First-principles data

r2SCAN gives AcHfIrO6 (space group P312, trigonal) an EFG Vzz (Ac) of -24.3 ×10²¹ V/m², an EFG asymmetry (Ac) of 0.13 and an EFG asymmetry (Hf) of 0.60.

r2SCAN+rVV10 gives non-crystalline SnO2–Ga2O3 (78 mol% SnO2, 22 mol% Ga2O3) (remark: a learned potential made the glass; this method failed its lab check; its conductivities tend to be low) a harmonic (Allen-Feldman) thermal conductivity at 100 K of 0.451 W/(m·K), a harmonic (Allen-Feldman) thermal conductivity at 150 K of 0.608 W/(m·K), a harmonic (Allen-Feldman) thermal conductivity at 200 K of 0.717 W/(m·K), a harmonic (Allen-Feldman) thermal conductivity at 250 K of 0.795 W/(m·K), a harmonic (Allen-Feldman) thermal conductivity at 400 K of 0.917 W/(m·K) and a harmonic (Allen-Feldman) thermal conductivity at 500 K of 0.955 W/(m·K).

r2SCAN+rVV10 predicts that non-crystalline ZnO-SnO2 (44 mol% SnO2, balance ZnO) (remark: a learned potential made the glass) has an average BEC of O of -2.06 e, an average BEC of Sn of 3.98 e and an average BEC of Zn of 2.17 e.

r2SCAN predicts that pyrochlore Sm2Zr2O7 has a volume per atom of 14 A^3/atom.

r2SCAN gives Mg5Zn2 (space group C2/c, monoclinic) a partial DOS of Zn 3d states at EF per eV and Zn atom of 0.004.

r2SCAN+rVV10 gives PrP (space group Fm-3m) a density of states at the Fermi energy of 0.084 per eV per atom.

r2SCAN with HSE06's shift predicts that non-crystalline Se40Si28Ge19S13 (remark: a learned potential made the glass) has a refractive index n at λ = 1550 nm of 2.604.

HSE06 gives electrons trapped by the film itself in non-crystalline Hf18.18N18.18O45.45Si18.18 (site-to-site average) (remark: this method missed its lab check in oxides; a learned potential made the glass; only 2 of 6 sites gave a value) an unrelaxed charge transition level from E_VBM, -1 → -2 in the -1 geometry of 4.89 eV and a vertical defect level below Ec, charge state -1 to -2 of -0.67 eV.

r2SCAN predicts that H interstitial at the abrupt Si(001)/SiO2 interface (1.69×10¹⁴ cm⁻²) (remark: another sort of site lies lower; a nearly equal site gives another shift; energies inside the oxide are probably several eV too high; an idealized interface; this method failed its lab check) has a ΔE (interstitial in Si bulk minus main interface site) of 0.09 eV, an E_rel of the interface interstitial vs. the main interface site of 0.00 eV, a substitutional site energy on the O site at the interface, relative to the main interface site of -0.61 eV, a site energy when replacing oxygen in the interior of SiO2, with the main interface site taken as zero of 0.47 eV and an energy of the interstitial configuration in the interior of the SiO2 layer, measured from the primary interface site of 0.68 eV.

As measured, KTiO(AsO4) (Pna21) has a volume of 14.43 Å³/atom (293 K, diffraction). HSEsol gives KTiO(AsO4) (space group Pna21) a volume per atom of 14 A^3/atom.

PBEsol predicts that Mn3Ni (space group P-6m2) has a density ρ of 9.017 g/cm^3, a mean NN distance of 2.425 Å, a unit-cell edge length a of 2.445 Å, a lattice constant c of 7.950 Å and an average nearest-neighbor distance around Ni (CN = 12) of 2.451 Å.

derived from displacements and Berry phases for the dielectric response (r2SCAN+U) predicts that Li4Ni3Sn(PO4)4 (space group Pm, monoclinic) has a lowest polar phonon frequency of 81 1/cm.

r2SCAN gives NbCo4Ru (space group F-43m, cubic) a volume-normalised absorption cross-section of a small spherical particle in water over 400–700 nm of 10 μm²/μm³ and a volume-normalised absorption cross-section of a small spherical particle in water over 700–1350 nm of 3.6 μm²/μm³.

r2SCAN+rVV10 predicts that HgBiSb (space group P2_1/m, monoclinic) has a reflectance at 450 nm of 58 %, a reflectance at 550 nm of 57 %, a reflectance at 633 nm of 51 % and a reflectance at 650 nm of 50 %.

r2SCAN predicts that the (0001) surface of PuRu3B2 (space group P6/mmm, hexagonal) (terminated by half a plane of PuB2 over 3 Ru) has a magnetic moment within the atomic spheres of the uppermost Pu atoms of 5.14 Bohr magnetons and a magnetic moment within the atomic spheres of the uppermost Ru atoms of 0.29 Bohr magnetons.

r2SCAN+rVV10 with HSE06 band edges predicts that N on Te's site in TlBiTe2 (space group R-3m) (in the growth that favours it most) has a ΔHf (EF = E_VBM + Eg/2) of 2.92 eV.